{"compound": "CaBi2", "space_group": "Cmcm", "method": "BLYP", "E_form [eV/atom]": -0.50}
{"compound": "RhGa₃", "space_group": "P4₂/mnm", "experiment": "formation enthalpy -179 kJ/mol (by direct synthesis calorimetry)", "method": "revTPSS", "E_form [eV/atom]": -0.44}
{"compound": "Cu2In2Se2TeS", "space_group": "P1", "method": "PET-OMAD-S (machine-learned potential)", "E_form [eV/atom]": -0.37}
{"compound": "Cu₂InSi", "space_group": "P2₁/m", "method": "DFT (r2SCAN)", "E_form [eV/atom]": 0.02}
{"compound": "C₇H₈CdN₄O₅S", "space_group": "P2₁", "method": "r2SCAN+rVV10", "E_form [eV/atom]": -0.45}
{"compound": "C2H4N4", "space_group": "Cc", "method": "r2SCAN+rVV10", "E_form [eV/atom]": 0.03}
{"compound": "PtGaAl₂", "space_group": "Cmcm", "method": "SevenNet-l3i5 (machine-learned potential)", "E_form [eV/atom]": -0.62}
{"compound": "Ga₆P₃As₂Sb", "space_group": "Pmm2", "method": "DFT-LDA", "remark": "doubtful: it includes the strain energy of another functional's geometry", "E_form [eV/atom]": -0.30}
{"compound": "CuIn₃Te₅", "space_group": "C2", "method": "r2SCAN+rVV10", "E_form [eV/atom]": -0.39}
{"compound": "In4PN2Sb", "space_group": "P-4m2", "method": "r2SCAN+SOC", "E_form [eV/atom]": 0.06}
{"compound": "CuSiAsSe", "space_group": "R3m", "method": "TPSS", "remark": "doubtful: it includes the strain energy of another functional's geometry", "E_form [eV/atom]": -0.11}
{"compound": "Rb₃U₄O₁₂", "space_group": "R3̄m", "method": "r2SCAN+U", "E_form [eV/atom]": -3.15}
{"compound": "Ag₂ScRuO₅", "space_group": "C2/m", "method": "DFT (r2SCAN)", "E_form [eV/atom]": -1.51}
{"compound": "HfPd₆In", "space_group": "P4/mmm", "method": "DFT (r2SCAN)", "E_form [eV/atom]": -0.72}
{"compound": "BaLaAg₂Zn₂", "space_group": "P3̄m1", "method": "PET-OMAD-S (machine-learned potential)", "E_form [eV/atom]": -0.25}
{"compound": "antifluorite rubidium(I) oxide", "experiment": "formation enthalpy -339 kJ/mol (298 K, Kubaschewski thermochemical tables)", "method": "revPBE", "E_form [eV/atom]": -0.77}
{"compound": "Li₆PO₅Cl", "space_group": "F4̄3m", "method": "hybrid DFT (HSE06)", "E_form [eV/atom]": -2.31}
{"compound": "LaBr₂Cl", "space_group": "P2₁/m", "method": "r2SCAN+rVV10", "E_form [eV/atom]": -2.49}
{"compound": "Au₅Al₃", "space_group": "P4/mmm", "method": "DFT (PBEsol)", "E_form [eV/atom]": -0.36}
{"compound": "MnIr3Al2", "space_group": "P-3m1", "method": "DFT (PBEsol)", "E_form [eV/atom]": -0.67}
{"compound": "Ti₂RhSi₂", "space_group": "P4/mbm", "method": "DFT (r2SCAN)", "E_form [eV/atom]": -0.94}
{"compound": "Sr₃Ir₄Zn₄", "space_group": "I4̄3m", "method": "DFT (r2SCAN)", "E_form [eV/atom]": -0.38}
{"compound": "PbPdPt₂O₆", "space_group": "Cmmm", "method": "optB88-vdW", "E_form [eV/atom]": -0.87}
{"compound": "PrYb3S6", "space_group": "P21/m", "method": "r2SCAN+rVV10", "E_form [eV/atom]": -2.16}
{"compound": "LaCuP", "space_group": "P6₃/mmc", "method": "DFT (PBEsol)", "E_form [eV/atom]": -1.05}
{"compound": "Si₂O₃Cl₂", "space_group": "R3̄", "method": "r2SCAN+rVV10", "E_form [eV/atom]": -2.46}
{"compound": "Cr₄TiSe₈", "space_group": "P3̄m1", "method": "DFT (r2SCAN)", "remark": "doubtful: it includes the strain energy of another functional's geometry", "E_form [eV/atom]": -0.86}
{"compound": "LaNiRh₂B", "space_group": "P4/mmm", "method": "DFT (r2SCAN)", "E_form [eV/atom]": -0.62}
{"compound": "CsKZn₂As₂", "space_group": "P3̄m1", "method": "PBEsol+D3", "E_form [eV/atom]": -0.43}
{"compound": "Ag₅B₃", "space_group": "I4/mcm", "method": "DFT (r2SCAN)", "E_form [eV/atom]": 0.66}
{"compound": "Mg₂Ga", "space_group": "R32", "experiment": "Mg2Ga (P-62c): formation enthalpy -35.1 kJ/mol (referred to solid Mg and solid Ga)", "method": "hybrid DFT (HSE06)", "remark": "doubtful: it includes the strain energy of another functional's geometry", "E_form [eV/atom]": -0.05}
{"compound": "CaZrN₂", "space_group": "R3̄m", "method": "hybrid DFT (HSE06)", "E_form [eV/atom]": -1.61}